Q: What does HSE06 give for Pd₄Zr₃As₄ [I-42m, No. 121]?
A: The volume is 20.1 Å³ per atom.

Task: estimate the r²SCAN result for Ca2N [R-3m].
Answer: volume 23.9 Å³ per atom
When Ca2N (R-3m) is measured, the volume is 24.02 Å³/atom (298 K, diffraction).

Task: estimate the PBEsol result for IrKS₂ [R-3m, No. 166].
Answer: volume 19.4 Å³ per atom

Task: estimate the PBEsol result for ordered Mg₂AgIn₀.₅Ga₀.₅S₄ [Amm2, No. 38].
Answer: volume 22.4 Å³ per atom

Q: What does r²SCAN give for In₃PdNi₂Y₃ [P-62m, No. 189]?
A: The volume is 20.7 Å³ per atom.

Q: What does MACE-MPA-0 (machine-learned potential) give for TiLu₂CaP₄ [P2/m, No. 10]?
A: The volume is 20.1 Å³ per atom.

Q: What does PBEsol give for V6RuCo [Pm-3] (+1% uniaxial strain along [001])?
A: The volume is 12.7 Å³ per atom.

Q: What does HSE06 give for InPd [P6₃/mmc, No. 194]?
A: The volume is 20.3 Å³ per atom.

Task: estimate the r²SCAN result for Be₂As₂O₇ [C2/c, No. 15].
Answer: volume 10.9 Å³ per atom

Q: What does r2SCAN+U+rVV10 give for CrSbO₂F₆ [P-1, No. 2]?
A: The volume is 12.6 Å³ per atom.

Q: What does r²SCAN give for NiCo₂Ta [I-4m2, No. 119]?
A: The volume is 12.1 Å³ per atom.

Q: What does r2SCAN+U give for MgCu₃O₄ [Pmm2, No. 25]?
A: The volume is 9.9 Å³ per atom.

Task: estimate the r2SCAN+rVV10 result for yttrium oxyiodide (YOI) [Pnma, No. 62].
Answer: volume 23.5 Å³ per atom

Q: What does r2SCANh give for Zn₂HgS₃ [Fdd2, No. 43]?
A: The volume is 21.4 Å³ per atom.

Q: What does r2SCAN+rVV10 give for Sn₃TeS₂ [Immm, No. 71]?
A: The volume is 26.6 Å³ per atom.

Task: estimate the SCAN+rVV10 result for HgCuAgSiSe₄ [I-4, No. 82].
Answer: volume 23.6 Å³ per atom

Task: estimate the r²SCAN result for GaNbGe [Fdd2, No. 43].
Answer: volume 16.3 Å³ per atom

Task: estimate the SOGGA result for Cu₂CoCa [R3m, No. 160].
Answer: volume 17.0 Å³ per atom

Task: estimate the r²SCAN result for AlSr₆Si₂ [C2/m, No. 12].
Answer: volume 36.0 Å³ per atom

Task: estimate the LDA result for BiAsTe [C2/m, No. 12] (pressurized to 1 GPa).
Answer: volume 29.2 Å³ per atom

Task: estimate the r2SCAN+rVV10 result for PbZr₃C [Pm-3m, No. 221].
Answer: volume 19.1 Å³ per atom

Q: What does HSE06 give for Sn₄Ni₃ [C2/m, No. 12]?
A: The volume is 17.6 Å³ per atom.
In experiments on Sn4Ni3 (C2/m), the volume is 17.86 Å³/atom (diffraction).

Q: What does rVV10 give for C₁₈H₁₀Cl₂P₂O₄ [P2₁/c, No. 14]?
A: The volume is 11.1 Å³ per atom.

Task: estimate the r2SCAN+rVV10 result for CaSeO₄·2H₂O [C2/c, No. 15].
Answer: volume 10.7 Å³ per atom